crystal & symmetry & case & theory & remark & result & expt. \\
\hline
cubic CdSe & F4̄3m & ε_biax = +0.8% in the (001) plane & PBEsol & - & theoretical density 5.606 g/cm³; mean distance to the closest neighbouring atom 2.641 Å; minimum first-shell distance around Cd 2.641 Å; distance from Cd to its farthest first-shell neighbor 2.641 Å; ε⊥ (normal to the (001) plane) -1.171 % & unstrained CdSe (zinc blende, F-43m): density 5.66 g/cm³ \\
rhombohedral F₆FeLiPd & R3 & - & r2SCAN & - & theoretical density 4.24 g/cm³; formation energy ΔEcp relative to the most competing phases 26 meV per atom; cohesive energy of the solid 4.06 eV atom⁻¹ & - \\
wurtzite AlN & - & ε_biax = -1.2% in the (0001) plane & HSE06 & - & calculated smallest valence-to-conduction band gap at the same k-point 5.747 eV & unstrained AlN (P63mc): band gap 6.19 eV (7 K) \\
antifluorite Mg2Ge & Fm-3m & at 4.5 GPa & HSE06 & doubtful: the step to a band edge, which was taken from another method's bands, may not hold here & calculated smallest valence-to-conduction band gap at the same k-point 2.247 eV & Mg2Ge (Fm-3m) at ambient pressure: smallest direct gap 1.64 eV \\
orthorhombic AgW₃ & Cmmm & - & r2SCAN & - & density of states within about 0.2 eV of the Fermi energy 0.600 states/eV per atom; mean Fermi velocity ⟨vF⟩ 5.388 10⁵ m/s; Drude plasma energy ħω_p averaged over directions 6.034 eV; orientation-averaged ρλ product 8.765 10⁻¹⁶ Ω m² & - \\
rock-salt SSc & Fm3̄m & +2.4% [001] uniaxial strain & r2SCAN & - & ρλ figure of merit for basal-plane transport 8.533 10⁻¹⁶ Ω m²; c-axis resistivity scaling figure of merit (ρ0λ) 9.138 10⁻¹⁶ Ω m²; strain energy 6.865 meV per atom; σ (uniaxial, tension positive) 5.021 GPa & - \\
KInBr2 & Pmmn & - & HSE06 & - & calculated Eg (direct) 3.22 eV & - \\
tetragonal BeCa₂N₄Y₂ & P4/nmm & - & r2SCAN & - & theoretical density 4.13 g/cm³; formation energy ΔEcp relative to the most competing phases 14 meV per atom; cohesive energy of the solid 5.42 eV atom⁻¹ & - \\